Simulation summary

| formula | space group | system | functional | remark | calculated band gap E_g [eV] | observed |
|---|---|---|---|---|---|---|
| Co2BeSi | Fm-3m | - | r2SCAN | - | 0.0 | - |
| DyAlO3 | Pnma | - | HSE06 | 4f levels left out | 7.5 | - |
| Ca7IrN6 | Ibam | - | HSE06 | - | 1.2 | - |
| Ge4SeS3 | P-1 | - | r2SCAN+rVV10 | - | 1.2 | - |
| RbIn2TiCl6 | R3 | +1.5% equibiaxial strain in (0001), other strain components zero | PBEsol | - | 0.0 | - |
| InB2AlN4 | I-4 | - | HSE06 | - | 4.2 | - |
| Pb2ZnPuO8 | C2/m | - | HSE06 | - | 2.3 | - |
| SrMn(SO4)2 | R-3 | - | HSE06 | - | 6.3 | - |
| wurtzite AgI | - | lattice parameters and atomic positions from r2SCAN+rVV10 | DD-r2SCANH with spin-orbit coupling | - | 3.0 | band gap = 2.8 eV |
| LaCoPdGe2 | I-4m2 | - | HSE06 | - | 0.0 | - |
| Ca2NiMnCm2O8 | Cm | - | HSE06 | - | 2.8 | - |
| MgNb2O4 | Pbcn | - | G0W0 with spin-orbit coupling | - | 2.3 | - |
| Lu2NiO4 | Fmmm | - | PBEsol+U | - | 2.2 | - |
| Al2In2PAs3 | C2/m | (001) biaxial strain, ε = +2.4% | PBEsol | - | 0.0 | - |
| Zr2Pt2GaSb | I-42d | - | HSE06 | - | 1.4 | - |
| β-NaC2N3 | - | - | LC-ωPBE | - | 11.7 | - |
| BeCr2O4 | Pnma | - | HSE06 | - | 4.6 | - |
| Ga4BAs2Sb3 | Imm2 | - | HSE06 | - | 0.9 | - |
| MgGa2SnN4 | Pmm2 | - | HSE06 | - | 1.7 | - |
| HfGe3O8 | Cmmm | - | HSE06 | - | 3.9 | - |
| Hg7S2Se3Te2 | R3m | on the lattice of Cd7S2Se3Te2 | PBEsol | - | 0.0 | - |
| Sr3MgAs2F4 | R3m | - | HSE06 | - | 0.0 | - |
| KCu4Sb2 | R-3m | - | PBEsol | - | 0.0 | - |
| SrRuGe | P4/nmm | - | HSE06 | - | 0.0 | - |